Crystal & Space group & Case & measured & Theory & Remark & Result \\
\hline
yttrium pyrogermanate & P4$_{3}$2$_{1}$2, #96 & - & - & DFT (r2SCAN) & - & mean on site force constant (Y) 239 N/m; mean on site force constant (Ge) 578 N/m; mean on site force constant (O) 250 N/m \\
hafnium trisulfide & P2$_{1}$/m, #11 & lutetium atom occupying a hafnium lattice site (Lu$_{\mathrm{Hf}}$), 1 out of 8 & - & PET-OMat-S+D3(BJ) (machine-learned potential) & - & substitution energy 0.11 eV \\
Zn$_{3}$PdZr$_{3}$ & Imm2, #44 & - & - & DFT (r2SCAN) & - & elastic constant (C11) 140 GPa; elastic constant (C12) 86.9 GPa; elastic constant (C13) 79.2 GPa; elastic constant (C22) 182 GPa; elastic constant (C23) 99.4 GPa; elastic constant (C33) 201 GPa \\
SnGaLa$_{6}$ & P4/mmm, #123 & - & - & DFT (r2SCAN) & - & states at the Fermi level per eV per atom of its element (La 5d) 1.22; states at the Fermi level per eV per atom of its element (La 4f) 0.13; states at the Fermi level per eV per atom of its element (Ga 4s) 0.012; states at the Fermi level per eV per atom of its element (Ga 4p) 0.33; states at the Fermi level per eV per atom of its element (Sn 5s) 0.011; states at the Fermi level per eV per atom of its element (Sn 5p) 0.20 \\
Rb2TeSOF4 & Cm & - & - & DFT (r2SCAN) & - & static permittivity 7.3 \\
GaF$_{3}$(10$\bar{1}$4)/Te(10$\bar{1}$0) heterojunction & - & - & - & r2SCAN+rVV10 with HSE06 band edges & - & valence offset (film less substrate) -6.91 eV; conduction offset (film less substrate) 0.44 eV \\
ZnZr$_{2}$(112) & I4/mmm, #139 & - & - & DFT (r2SCAN) & - & surface energy 1.81 J/m2 \\
IrNiSrO$_{6}$(11$\bar{2}$2) & P312, #149 & - & - & r2SCAN+U & - & surface energy 0.83 J/m2 \\
CSi$_{5}$ & P2/m, #10 & - & - & DFT (PBEsol) & - & shear modulus (Hill average) 63.95 GPa; Young's modulus (Hill average) 159.5 GPa; Poisson's ratio (Hill average) 0.247; Vickers hardness (empirical estimate) 9.656 GPa; longitudinal speed of sound in a polycrystal 8.574 km/s; transverse speed of sound in a polycrystal 4.971 km/s \\
SrIn$_{2}$P$_{2}$(0001)/TlBiTe$_{2}$(0001) heterojunction & - & - & - & r2SCAN+rVV10 with HSE06 band edges & - & conduction offset (film less substrate) 1.32 eV \\
PtN$_{2}$O$_{2}$ & R$\bar{3}$m, #166 & - & - & HLE17 & doubtful & mean electron mass 5.47 m_e \\
Hf$_{5}$N$_{2}$ & C2/c, #15 & - & - & DFT (r2SCAN) & - & bulk modulus 174 GPa \\
BiLa$_{4}$As$_{2}$Te & P2/m, #10 & - & - & r2SCAN+SOC & - & density of states within about 0.2 eV of the Fermi level 0.332 states/eV per atom \\
Nd6TcO12 & R-3 & - & - & hybrid DFT (HSE06) & 4f levels left out & calculated least direct gap 1.63 eV \\
zirconium triselenide & P2$_{1}$/m, #11 & at a temperature of 600 K & - & r2SCAN+rVV10 & - & lattice thermal conductivity (a) 2.1 W/(m K); lattice thermal conductivity (b) 3.6 W/(m K); lattice thermal conductivity (c) 0.52 W/(m K) \\
Ga$_{2}$Rh$_{4}$CoCr & P4/mmm, #123 & - & - & DFT (r2SCAN) & - & states at the Fermi level 0.39 per eV per atom \\
Sc$_{3}$SbTe$_{2}$ & C2/m, #12 & - & - & r2SCAN+rVV10 & - & shear modulus 38 GPa; Young's modulus 97 GPa \\
BAs(110)/CaS(100) interface & - & - & - & r2SCAN+rVV10 & - & work of separation 0.33 J/m²; shortest distance across 2.01 Å; interface dipole 1.24 eV \\
Ti2Ga3 & Fdd2 & - & - & DFT (r2SCAN) & - & states at the Fermi level per eV per atom of its element (Ti 3d) 0.98; states at the Fermi level per eV per atom of its element (Ga 4s) 0.012; states at the Fermi level per eV per atom of its element (Ga 4p) 0.12 \\
AlMgY & Imma, #74 & - & - & DFT (r2SCAN) & - & field gradient Vzz (Y) 3.65 ×10²¹ V/m²; field gradient's asymmetry (Y) 0.74; field gradient Vzz (Mg) 0.32 ×10²¹ V/m²; field gradient's asymmetry (Mg) 0.37; quadrupole coupling size (Mg) 1.55 MHz; highest NQR line (Mg) 0.454 MHz \\
GaVO4 & Cmcm & V vacancy & - & hybrid DFT (HSE06) & further charges may be stable & transition level above valence band (-1/-2) 2.90 eV; transition level below conduction band (-1/-2) 1.86 eV; transition level above valence band (-2/-3) 4.54 eV; transition level below conduction band (-2/-3) 0.23 eV \\
ordered Ga$_{0.25}$Al$_{0.75}$N & Cmcm, #63 & - & Ga0.25Al0.75N (alloy, wurtzite, P63mc): band gap = 5.25 eV (film, 300 K, deep-UV photoluminescence) & hybrid DFT (HSE06) & - & calculated band gap 4.69 eV \\
MnPb$_{2}$NaBr$_{8}$ & P2/m, #10 & - & - & r2SCAN+U+rVV10 & - & states at the Fermi level 0.30 per eV per atom \\
VZnAgO$_{4}$ & I$\bar{4}$, #82 & - & - & DFT (r2SCAN) & - & static permittivity 8.0 \\
AlInP$_{2}$(100) [zincblende (110)]/Si(110) heterojunction, coincidence cell 3 & - & - & - & r2SCAN+rVV10 with HSE06 band edges & not checked against measurements & valence offset (film less substrate) -0.57 eV; conduction offset (film less substrate) 0.50 eV \\
TaMnO$_{3}$F & P$\bar{1}$, #2 & - & - & r2SCAN+U & - & gap slope with pressure -47.5 meV/GPa; calculated gap slope with log volume 5.50 eV; calculated least direct gap slope with log volume 5.28 eV; log moment slope with log volume 0.08; hydrostatic bulk modulus 116 GPa \\
NiMg$_{2}$I$_{6}$ & P$\bar{3}$1m, #162 & - & - & r2SCAN+U+rVV10 shifted to the HSE06 gap & - & refractive index at long wavelengths 2.13; electronic permittivity 4.53; refractive index at 589 nm 2.22; birefringence at long wavelengths 0.054; birefringence at 589 nm 0.067; Abbe number 12 \\
Al$_{4}$Pt$_{3}$IrLa$_{2}$ & P$\bar{4}$m2, #115 & - & - & PBEsol + spin-orbit coupling & - & plasma energy 3.5 eV; root mean square Fermi speed 0.38 ×10⁶ m/s; states of both spins at Fermi level 0.60 per eV per atom; electron phonon coupling lambda 0.54; transport electron phonon coupling 0.55; phonon energy below which half of the transport coupling lies 11 meV \\
RhYLa$_{2}$O$_{6}$ & P2$_{1}$/c, #14 & antisite rhodium on the yttrium sublattice (Rh$_{\mathrm{Y}}$) & - & r2SCAN with HSE06 band edges & further charges may be stable & transition level above valence band (0/-1) 2.10 eV; transition level below conduction band (0/-1) 1.53 eV; transition level above valence band (-1/-2) 2.26 eV; transition level below conduction band (-1/-2) 1.37 eV \\
BiY$_{3}$Se$_{2}$ & P$\bar{3}$m1, #164 & - & - & r2SCAN+rVV10 & - & electrons per atom (filled shells, Y 4d) 2.1; electrons per atom (filled shells, Bi 6s) 1.6; band centre from the Fermi level (filled shells, Bi 6s) -11.45 eV; electrons per atom (filled shells, Bi 6p) 3.8; band centre from the Fermi level (filled shells, Bi 6p) -2.84 eV; electrons per atom (filled shells, Se 4p) 4.6 \\
SbTeSe & C2/m, #12 & electron carriers & - & r2SCAN + spin-orbit coupling & The undoped crystal's own electrons and holes change the coefficient by 10 μV/K or more up to 10¹⁹ per cm³ at 300 K, up to 10²⁰ at 600 K and up to 10²⁰ at 900 K, and the second set's often at heavier doping and lower temperature too. Those values, of which some even have their sign reversed, hang on the overlap, and on giving electrons and holes the same relaxation time. r2SCAN can close a real gap. HSE06 gives these bands a gap of 0.21 eV & highest power factor over relaxation time (300 K) 12 ×10¹⁰ W/(m K² s); highest power factor over relaxation time (600 K) 35 ×10¹⁰ W/(m K² s); highest power factor over relaxation time (900 K) 57 ×10¹⁰ W/(m K² s) \\
Pt$_{6}$CrNb & P4/mmm, #123 & - & - & DFT (r2SCAN) & - & net moment 0.45 μB/atom \\